Ba2EuCl7 (P2_1/c); r2SCAN+rVV10; volume 28 Å^3/atom; vs experimental value: volume = 28.01 Å³/atom (293 K, diffraction)
In3As2 (P-3m1); MACE-MPA-0 (machine-learned potential) (remark: doubtful: it relaxed to a cell whose proportions differ from the given one's by over 8%); volume 29 Å^3/atom
CdZn2SeTe2 (I-4m2); HSE; volume 29 Å^3/atom
Al8C2S7O (Cm), -1.5% biaxial strain in the (010) plane; MACE-MPA-0 (machine-learned potential); volume 19 Å^3/atom
TiPd2Sb (P4/mmm); BLYP; volume 18 Å^3/atom
Cu2InAlS4 (I-42m); PET-OMat-S (machine-learned potential); volume 20 Å^3/atom
Fe2P-type Pt2Ge; LAK; volume 16 Å^3/atom
RbPtTe (P2_13); r²SCAN; volume 31 Å^3/atom
InGaP2 (P3m1); SevenNet-0+D3(BJ) (machine-learned potential); volume 23 Å^3/atom
AgBPbO4 (I-4); MS-PBEl; volume 14 Å^3/atom
NbMoN (P4/nmm); vdW-DF3-opt2; volume 12 Å^3/atom
AgSnTlS3 (Cmcm); r²SCAN; volume 24 Å^3/atom